r2SCAN+rVV10 run on Ca2MgSbAs (Cmc21) finished: Pugh's ratio B/G = 1.58, speed of longitudinal sound waves = 4.76 km/s, transverse speed of sound = 2.79 km/s, vm = 3.09 km/s, Debye temperature = 305 K, minimum lattice thermal conductivity = 0.63 W/(m·K)
r2SCAN and r2SCAN+rVV10 run on CaSn2Se3 (Immm) finished: clamped-ion dielectric permittivity ε(∞) = 16.2, real part of the refractive index = 4.03, optical anisotropy Δn = 1.167, below-gap reflectance = 0.363, electronic polarizability αe = 32.0 Å³ per formula unit, highest longitudinal-optic (LO) polar mode frequency = 219 cm^-1
r2SCAN run on AgH2As3O9 (P-1) finished: incompressibility = 43 GPa
r2SCAN run on Co5InAl4 (P4/mmm) finished: N_3d(EF) of Co in states/(eV·Co atom) = 0.36, N_5s(EF) of In in states/(eV·In atom) = 0.011, N_5p(EF) of In in states/(eV·In atom) = 0.13, N_3p(EF) of Al in states/(eV·Al atom) = 0.085
r2SCAN+rVV10 run on SrLa5Se8 (I-4) finished: g(EF) = 0.60 per eV per atom
r2SCAN run on TaZnGaAl (I-4m2) finished: N_5d(EF) of Ta in states/(eV·Ta atom) = 0.80, N_3d(EF) of Zn in states/(eV·Zn atom) = 0.018, N_4s(EF) of Ga in states/(eV·Ga atom) = 0.009, N_4p(EF) of Ga in states/(eV·Ga atom) = 0.22, N_3p(EF) of Al in states/(eV·Al atom) = 0.048
r2SCAN run on LaYRhPd (Amm2) (remark: metallic, and in good metals electrons carry most of the heat) finished: Pugh's ratio B/G = 3.54, speed of longitudinal sound waves = 3.83 km/s, transverse speed of sound = 1.74 km/s, vm = 1.96 km/s, Debye temperature = 205 K, minimum lattice thermal conductivity = 0.50 W/(m·K)
r2SCAN run on Y6Ni13Al4 (Im-3m) finished: 400–700 nm absorption cross section per volume of a sphere in water in the small-particle limit = 18 μm²/μm³, 700–1350 nm absorption cross section per volume of a sphere in water in the small-particle limit = 4.7 μm²/μm³
LAK run on Rb2NaCaF6 (Fm-3m) (remark: doubtful: the average over energy may be far from the value at the Fermi level itself, and can even change the other way) finished: mean density of states in a window of roughly ±0.2 eV centred on EF = 1.999 states/eV per atom
PBEsol run on ScFeCo4ZnGa (I41md) finished: V/N = 11.8 A^3/atom
optB86b-vdW run on ScGaN2 (R-3m), [11-20] axis strained uniaxially by +0.8% finished: calculated smallest direct gap = 2.746 eV
r2SCAN run on Cu3RhO6 (R3) finished: saturation magnetisation μ_0M_s = 0.24 T
r2SCAN+U run on CuP3O9 (P212121) finished: largest local moment = 1.12 μ_B, saturation magnetisation μ_0M_s = 0.15 T, energy of the lowest non-ferromagnetic order relative to the ferromagnetic state = 1 meV per magnetic atom
r2SCAN run on Fe2IrGa (P4/mmm) (remark: metallic, and in good metals electrons carry most of the heat) finished: Pugh's ratio B/G = 2.58, speed of longitudinal sound waves = 5.13 km/s, transverse speed of sound = 2.59 km/s, vm = 2.91 km/s, Debye temperature = 367 K, minimum lattice thermal conductivity = 1.0 W/(m·K)
LDA run on HfZrS4 (C2/c) (remark: doubtful: it includes the strain energy of another functional's geometry) finished: E_form = -1.68 eV/atom
r2SCAN+SOC run on NbNiIrAl (I-4m2) finished: μ₀M_spin = 0.21 T
r2SCAN and r2SCAN+rVV10 run on Mg4ZnSe5 (R3m) (remark: signs depend on the cell's orientation) finished: ionic contribution to the electro-optic coefficient r22 = 0.26 pm/V, ionic contribution to the electro-optic coefficient r33 = -0.50 pm/V, ionic contribution to the electro-optic coefficient r13 = 0.12 pm/V, ionic contribution to the electro-optic coefficient r51 = 0.29 pm/V
PET-OMat-S (machine-learned potential) run on Cs2CeI6 (P-3m1) finished: elastic tensor component C44 = 2.51 GPa, νH = 0.265, polycrystalline longitudinal sound velocity = 1.640 km/s, vt (polycrystal) = 0.928 km/s, elastic Debye temperature θD = 83.17 K
r2SCAN run on (100)-oriented PrFeGe3 surface (I4mm) finished: surface energy γ = 0.97 J/m^2
r2SCAN+U+rVV10 run on NaCdVCl6 (P-31c) finished: V/N = 23.7 A^3/atom
r2SCAN run on Sr2RuBiO6 (Fm-3m) finished: V/N = 14.7 A^3/atom
r2SCAN run on AlB2-type ScB2 (P6/mmm) finished: pressure coefficient dω/dp of the highest optical phonon = 5.9 cm-1/GPa, Grüneisen parameter of the highest-frequency mode = 1.52, minimum mode Grüneisen parameter for frequencies at or above 50 cm-1 = 0.87, volumetric elastic modulus = 195 GPa; vs experiment: bulk modulus 196 GPa (powder, high-pressure X-ray diffraction)
PET-MAD-S 1.6 (machine-learned potential) run on WCrNi (Imma), +2% biaxial (010) strain at constant perpendicular cell length finished: strain energy per atom = 16.93 meV per atom, ⟨σ∥⟩ (tension positive) = 10.59 GPa
PET-OMat-S (machine-learned potential) run on Fe5Al3 (Immm) finished: E_form = -0.25 eV/atom
r2SCAN run on Ti4O5 (I4/m) finished: magnetization M = 0.00 μB per atom
r2SCAN run on La4Ru2Ag (Cc) finished: E_form = -0.27 eV/atom
r2SCAN run on ZrFe4Al8 (I4/mmm) finished: V/N = 14.1 A^3/atom
r2SCAN+U run on (001)-oriented perovskite SmTiO3 surface, 2 O termination above O, from the bulk band edges (remark: 4f levels left out) finished: surface electron affinity (EA) = 2.22 eV
r2SCAN run on (11-23)-oriented Ti3N surface (R-3c), a half-occupied layer of N termination above 2 Ti finished: directionally averaged tensile surface stress = 1.1 N/m
r2SCAN run on Sc2SbSe (R-3m) finished: lowest optical-branch frequency at the BZ center (negative for an imaginary mode) = 140.3 cm^-1, ρph(300 K) in the ab plane = 31.74 micro-ohm cm, c-axis resistivity due to electron-phonon scattering at 300 K = 33.89 micro-ohm cm, EPC constant λ = 0.408, electronic MFP λe (T = 300 K) = 5.221 nm
r2SCAN+rVV10 run on RbSmS2 (R-3m) finished: shortest Sm–S distance = 2.82 Å, shortest Rb–S distance = 3.32 Å
r2SCAN run on Y2PtAl6 (P-3m1) finished: imaginary dielectric function ε2 (interband only) at 0.5 eV = 70, imaginary dielectric function ε2 (interband only) at 0.75 eV = 44, imaginary dielectric function ε2 (interband only) at 1 eV = 43, imaginary dielectric function ε2 (interband only) at 1.25 eV = 32, imaginary dielectric function ε2 (interband only) at 1.5 eV = 28, imaginary dielectric function ε2 (interband only) at 2 eV = 24